Simulation summary

When tetragonal Mn2CaF6 in P42/mnm (at 300 K) is calculated with r²SCAN+U, the lattice thermal conductivity (κ_l) along [100] is 4.1 W m⁻¹ K⁻¹, the phonon thermal conductivity along b is 4.1 W m⁻¹ K⁻¹ and the lattice part of the thermal conductivity along c is 5.4 W m⁻¹ K⁻¹.
When ZnSi64 in P-43m (at 600 K) is calculated with DFT (r2SCAN), the κ_lat is 15 W m⁻¹ K⁻¹, the lattice thermal conductivity without isotope scattering is 15 W m⁻¹ K⁻¹, the lattice thermal conductivity of a polycrystal with 100 nm grains is 8.7 W m⁻¹ K⁻¹, the lattice thermal diffusivity is 7.8 mm²/s, the ρc_v is 1.95 MJ/(m³ K) and the heat-capacity-weighted anharmonic linewidth (% of frequency) is 0.97.
We ran DFT (r2SCAN) on CF-type calcium monoaluminate (at 300 K) and found that its κ_lat is 14 W m⁻¹ K⁻¹, its lattice thermal conductivity without isotope scattering is 14 W m⁻¹ K⁻¹, its lattice thermal conductivity of a polycrystal with 100 nm grains is 11 W m⁻¹ K⁻¹, its lattice thermal diffusivity is 4.7 mm²/s, its ρc_v is 3.05 MJ/(m³ K) and its heat-capacity-weighted anharmonic linewidth (% of frequency) is 1.0.
We ran DFT (r2SCAN) on HoSeF in Pnma (at 600 K) and found that its lattice thermal conductivity (κ_l) along [100] is 1.5 W m⁻¹ K⁻¹, its phonon thermal conductivity along b is 3.0 W m⁻¹ K⁻¹ and its lattice part of the thermal conductivity along c is 1.7 W m⁻¹ K⁻¹.
We ran DFT (r2SCAN) on triclinic BGGS in P1 (at 300 K) and found that its κ_lat is 0.94 W m⁻¹ K⁻¹, its lattice thermal conductivity without isotope scattering is 0.96 W m⁻¹ K⁻¹, its lattice thermal conductivity of a polycrystal with 100 nm grains is 0.77 W m⁻¹ K⁻¹, its lattice thermal diffusivity is 0.60 mm²/s, its ρc_v is 1.57 MJ/(m³ K) and its heat-capacity-weighted anharmonic linewidth (% of frequency) is 2.5. Measurements on BaGa2GeS6 (R3) find a thermal conductivity of 1.1 W/(m K) (along c, 298 K).
We ran DFT (r2SCAN) on orthorhombic Mn2LaSiN in Cmcm (at 600 K) and found that its κ_lat is 4.9 W m⁻¹ K⁻¹, its lattice thermal conductivity without isotope scattering is 5.0 W m⁻¹ K⁻¹, its lattice thermal conductivity of a polycrystal with 100 nm grains is 3.4 W m⁻¹ K⁻¹, its lattice thermal diffusivity is 2.0 mm²/s, its ρc_v is 2.49 MJ/(m³ K) and its heat-capacity-weighted anharmonic linewidth (% of frequency) is 2.0.
We ran DFT (r2SCAN) on hexagonal scandium oxysulphide in P63/mmc (at 300 K) and found that its lattice thermal conductivity (κ_l) along [100] is 17 W m⁻¹ K⁻¹, its phonon thermal conductivity along b is 17 W m⁻¹ K⁻¹ and its lattice part of the thermal conductivity along c is 12 W m⁻¹ K⁻¹.
We ran r²SCAN+U+rVV10 on MoO2 in R3m (at 600 K) and found that its lattice thermal conductivity (κ_l) along [100] is 87 W m⁻¹ K⁻¹, its phonon thermal conductivity along b is 87 W m⁻¹ K⁻¹ and its lattice part of the thermal conductivity along c is 2.3 W m⁻¹ K⁻¹.
We ran DFT (r2SCAN) on hexagonal MgLa4Si3O13 in P63 (at 300 K) and found that its lattice thermal conductivity (κ_l) along [100] is 1.6 W m⁻¹ K⁻¹, its phonon thermal conductivity along b is 1.6 W m⁻¹ K⁻¹ and its lattice part of the thermal conductivity along c is 1.8 W m⁻¹ K⁻¹.
We ran r²SCAN+rVV10 on orthorhombic SrGeSe2 in Pmc21 (at 300 K) and found that its κ_lat is 2.3 W m⁻¹ K⁻¹, its lattice thermal conductivity without isotope scattering is 2.3 W m⁻¹ K⁻¹, its lattice thermal conductivity of a polycrystal with 100 nm grains is 1.9 W m⁻¹ K⁻¹, its lattice thermal diffusivity is 1.5 mm²/s, its ρc_v is 1.55 MJ/(m³ K) and its heat-capacity-weighted anharmonic linewidth (% of frequency) is 2.0.
When trigonal Sr3Te2S in P-3m1 (at 300 K) is calculated with r²SCAN+rVV10, the lattice thermal conductivity (κ_l) along [100] is 3.8 W m⁻¹ K⁻¹, the phonon thermal conductivity along b is 3.8 W m⁻¹ K⁻¹ and the lattice part of the thermal conductivity along c is 4.5 W m⁻¹ K⁻¹.
When orthorhombic SnZnAsP in I212121 (at 600 K) is calculated with DFT (r2SCAN), the lattice thermal conductivity (κ_l) along [100] is 11 W m⁻¹ K⁻¹, the phonon thermal conductivity along b is 11 W m⁻¹ K⁻¹ and the lattice part of the thermal conductivity along c is 10 W m⁻¹ K⁻¹.
When Zn4TeSe3 in P-43m (at 300 K) is calculated with r²SCAN+rVV10, the κ_lat is 14 W m⁻¹ K⁻¹, the lattice thermal conductivity without isotope scattering is 14 W m⁻¹ K⁻¹, the lattice thermal conductivity of a polycrystal with 100 nm grains is 6.3 W m⁻¹ K⁻¹, the lattice thermal diffusivity is 8.4 mm²/s, the ρc_v is 1.66 MJ/(m³ K) and the heat-capacity-weighted anharmonic linewidth (% of frequency) is 1.1.
We ran DFT (r2SCAN) on ZnAs2O4 in P42/mbc (at 600 K) and found that its lattice thermal conductivity (κ_l) along [100] is 1.2 W m⁻¹ K⁻¹, its phonon thermal conductivity along b is 1.2 W m⁻¹ K⁻¹ and its lattice part of the thermal conductivity along c is 2.6 W m⁻¹ K⁻¹.
We ran r²SCAN+rVV10 on tetragonal CdHgTe2 in I-42d (at 300 K) and found that its lattice thermal conductivity (κ_l) along [100] is 0.65 W m⁻¹ K⁻¹, its phonon thermal conductivity along b is 0.65 W m⁻¹ K⁻¹ and its lattice part of the thermal conductivity along c is 0.69 W m⁻¹ K⁻¹.
We ran DFT (r2SCAN) on double perovskite RuLuBa2O6 (at 600 K) and found that its κ_lat is 3.6 W m⁻¹ K⁻¹, its lattice thermal conductivity without isotope scattering is 3.6 W m⁻¹ K⁻¹, its lattice thermal conductivity of a polycrystal with 100 nm grains is 2.9 W m⁻¹ K⁻¹, its lattice thermal diffusivity is 1.3 mm²/s, its ρc_v is 2.76 MJ/(m³ K) and its heat-capacity-weighted anharmonic linewidth (% of frequency) is 3.8.
We ran DFT (r2SCAN) on hexagonal yttrium(III) phosphate in P6222 (at 600 K) and found that its lattice thermal conductivity (κ_l) along [100] is 1.8 W m⁻¹ K⁻¹, its phonon thermal conductivity along b is 1.8 W m⁻¹ K⁻¹ and its lattice part of the thermal conductivity along c is 2.7 W m⁻¹ K⁻¹.
We ran r²SCAN+U on rhombohedral CrMn3O6 in R-3 (at 300 K) and found that its lattice thermal conductivity (κ_l) along [100] is 7.3 W m⁻¹ K⁻¹, its phonon thermal conductivity along b is 7.3 W m⁻¹ K⁻¹ and its lattice part of the thermal conductivity along c is 7.5 W m⁻¹ K⁻¹.
We ran DFT (r2SCAN) on tetragonal Ag6SiO8S in I41/amd (at 300 K) and found that its κ_lat is 1.3 W m⁻¹ K⁻¹, its lattice thermal conductivity without isotope scattering is 1.3 W m⁻¹ K⁻¹, its lattice thermal conductivity of a polycrystal with 100 nm grains is 1.1 W m⁻¹ K⁻¹, its lattice thermal diffusivity is 0.55 mm²/s and its ρc_v is 2.34 MJ/(m³ K).
When cubic RhTaGe in F-43m (at 300 K) is calculated with DFT (r2SCAN), the κ_lat is 28 W m⁻¹ K⁻¹, the lattice thermal conductivity without isotope scattering is 30 W m⁻¹ K⁻¹, the lattice thermal conductivity of a polycrystal with 100 nm grains is 14 W m⁻¹ K⁻¹, the lattice thermal diffusivity is 13 mm²/s, the ρc_v is 2.23 MJ/(m³ K) and the heat-capacity-weighted anharmonic linewidth (% of frequency) is 0.35.
When monoclinic Cu2BS3 in Cc (at 600 K) is calculated with DFT (r2SCAN) (remark: metallic, and in good metals electrons carry most of the heat; the lattice part leaves out scattering by electrons, so may be too high), the lattice thermal conductivity (κ_l) along [100] is 4.6 W m⁻¹ K⁻¹, the phonon thermal conductivity along b is 4.1 W m⁻¹ K⁻¹ and the lattice part of the thermal conductivity along c is 4.5 W m⁻¹ K⁻¹.
When orthorhombic erbium manganite in Pnma (at 600 K) is calculated with r²SCAN+U, the lattice thermal conductivity (κ_l) along [100] is 2.5 W m⁻¹ K⁻¹, the phonon thermal conductivity along b is 3.1 W m⁻¹ K⁻¹ and the lattice part of the thermal conductivity along c is 2.8 W m⁻¹ K⁻¹.
When Ga7S10 in R32 (at 600 K) is calculated with DFT (r2SCAN), the lattice thermal conductivity (κ_l) along [100] is 2.0 W m⁻¹ K⁻¹, the phonon thermal conductivity along b is 2.0 W m⁻¹ K⁻¹ and the lattice part of the thermal conductivity along c is 3.2 W m⁻¹ K⁻¹.
When trigonal molybdenum sulfoselenide in P-3m1 (at 600 K) is calculated with r²SCAN+rVV10, the lattice thermal conductivity (κ_l) along [100] is 32 W m⁻¹ K⁻¹, the phonon thermal conductivity along b is 32 W m⁻¹ K⁻¹ and the lattice part of the thermal conductivity along c is 1.3 W m⁻¹ K⁻¹.